r²SCAN with spin-orbit coupling run on Li2In2GeS6 in #9, structure from r2SCAN relaxation finished: calculated minimum direct band gap = 2.48 eV [experiment: band gap = 3.45 eV (powder)]
r²SCAN+rVV10 run on Cs2Hg2UCl6 in C2/m finished: calculated minimum direct band gap = 1.18 eV
HSE run on SrCaMnWO6 in F-43m finished: calculated minimum direct band gap = 2.58 eV, calculated band gap including spin-orbit coupling = 2.53 eV
HSE run on MoO3 in #161 finished: calculated minimum direct band gap = 3.74 eV, calculated band gap including spin-orbit coupling = 3.62 eV [experiment: MoO3 (Pnma): band gap = 2.9 eV; MoO3 (orthorhombic alpha-MoO3, Pnma): smallest direct gap = 3.2 eV (nanostructure, diffuse reflectance spectroscopy)]
HSE run on SrLaAgTe2Se in #63 finished: calculated minimum direct band gap = 1.96 eV, calculated band gap including spin-orbit coupling = 1.43 eV, calculated minimum direct band gap with spin-orbit coupling = 1.80 eV
HSE run on Ag2Hg2US6 in C2/m finished: calculated minimum direct band gap = 1.20 eV, calculated band gap including spin-orbit coupling = 0.95 eV, calculated minimum direct band gap with spin-orbit coupling = 0.97 eV
HSE run on GePo3O8 in #206 finished: calculated minimum direct band gap = 4.84 eV, calculated band gap including spin-orbit coupling = 4.02 eV, D_calc = 8.81 g/cc, formation energy ΔEcp relative to the most competing phases = 47 meV atom⁻¹
HSE run on TlNi2S3 in #164 finished: calculated minimum direct band gap = 1.00 eV, calculated band gap including spin-orbit coupling = 0.95 eV, calculated minimum direct band gap with spin-orbit coupling = 0.97 eV
HSE run on Ba3O2S in P-3m1 finished: calculated minimum direct band gap = 3.14 eV, calculated band gap including spin-orbit coupling = 2.93 eV
GW (G₀W₀@r²SCAN) run on AgMg(CO3)2 in #2 finished: calculated minimum direct band gap = 2.44 eV, QP weight at the VBM = 0.70, Z_CBM = 0.70
HSE run on Bi4MgO9 in #13 finished: calculated minimum direct band gap = 2.56 eV
r²SCAN+rVV10 run on Zn3PCl3 in #6 finished: calculated minimum direct band gap = 2.08 eV